Calculated properties

Compound; Space group; System; Functional; Remark; Result; measured
KNaB2O4; R3; -; DFT-HSE06; -; theoretical Eg 6.0 eV; -
AcBaTl₂; P4/mmm; -; DFT-r2SCAN; -; V/N 37 A^3/atom; -
ScRhPd2H2; I-4m2; -; DFT-PBEsol; -; "density 9.21 g/cm³; total DOS at the Fermi energy 0.20 per eV per atom"; -
Al2AsSb; P-4m2; at 1 GPa; GW (G0W0 from PBEsol); -; theoretical minimum direct band gap 1.253 eV; -
Co₂Fe₃; R-3m; transition: Curie; DFT-PBE; -; "energy of the spin-disordered state relative to the magnetically ordered state 239 meV per spin; fraction of the local moment magnitude retained in the spin-disordered state 84 %; P(spin-disordered) − P(spin-ordered) -3.1 GPa"; -
RuRhAl2; P4/mmm; 1 + 1 superlattice; revPBE; -; formation energy from the elements -0.9 eV atom⁻¹; -
B2 AlIr; Pm-3m; -; DFT-PBEsol; -; bulk resistivity at room temperature 3 μΩ-cm; -
F₁₅Mg₂Ti₃; P2/m; -; DFT-r2SCAN; -; V/N 15 A^3/atom; -
Ba2CaUO6; Fm-3m; -; DFT-r2SCAN; -; V/N 16 A^3/atom; -
Ba₂MoO₆Y; Immm; -; r2SCAN+U; -; V/N 15 A^3/atom; -
beta-silicon carbide; -; uniaxially strained by -0.8% along [110]; DFT-PBEsol; -; V/N 10 A^3/atom; unstrained SiC (F-43m): volume = 10.35 Å³/atom (diffraction)
rock-salt HfC; Fm-3m; +1.5% uniaxial strain along [001]; PET-OMAD-S (machine-learned potential); -; "strain energy Es 3.903 meV atom⁻¹; uniaxial stress σ (positive in tension) 6.694 GPa"; -
NbRu₂Ti; P4/mmm; -; SevenNet-l3i5 (machine-learned potential); -; bulk modulus 236 GPa; -
AlSb; F-43m; +2.25% uniaxial strain along [111], other dimensions held; DFT-PBEsol; doubtful; electron band mass 0.16 m₀; unstrained AlSb (zincblende, F-43m): electron mass = 0.39 m_e (X minimum)
NiCo(SeO3)2; P21/c; -; a study of an altermagnet's splitting in HSE06 (with r2SCAN's k-mesh correction); from a coarse k-mesh; average altermagnetic splitting ⟨ΔE⟩ from HSE06 0.024 eV; -
Mn2As; P4/nmm; -; DFT-r2SCAN; the magnetic order is undecided; total magnetic moment per atom 0.0 Bohr magnetons per atom; -
RbMgI3; Pnma; -; r2SCAN+rVV10; -; "density 4.40 g/cm³; decomposition energy (negative if stable) -12 meV atom⁻¹; crystal binding energy relative to isolated atoms 2.83 eV atom⁻¹"; -
AlC₂Li₂Lu; P3m1; -; r2SCAN+rVV10; -; formation energy from the elements -0.2 eV atom⁻¹; -
CaGa₂Ni₃; P6/mmm; -; DFT-r2SCAN; -; total magnetic moment per atom 0.0 Bohr magnetons per atom; -
Ca-doped AlN; -; -; VASP (HSE06 on PBE+U geometries); -; "level position in the gap, Et − E_VBM 1.243 eV; hole capture barrier 0.254 eV; peak temperature in the DLTS spectrum 605 K"; -
Ga-doped Si (10^19 cm⁻³) grown at 1100 °C; -; -; VASP (PBEsol); -; "log10 of the hole concentration in cm⁻³ 19.00; log₁₀ of the concentration of compensating charges in cm⁻³ 13.31; thermodynamic supersaturation -0.385 eV"; -
potassium silicide; I-43m; -; DFT-HSE06; -; theoretical minimum direct band gap 1.74 eV; -
Cu₃P₈Si₅; C2; -; DFT-r2SCAN; -; theoretical Eg 0.0 eV; -
BiSbSe₂Te; R-3m; -; r2SCAN+D4; -; "density 6.76 g/cm³; decomposition energy (negative if stable) -2 meV atom⁻¹"; -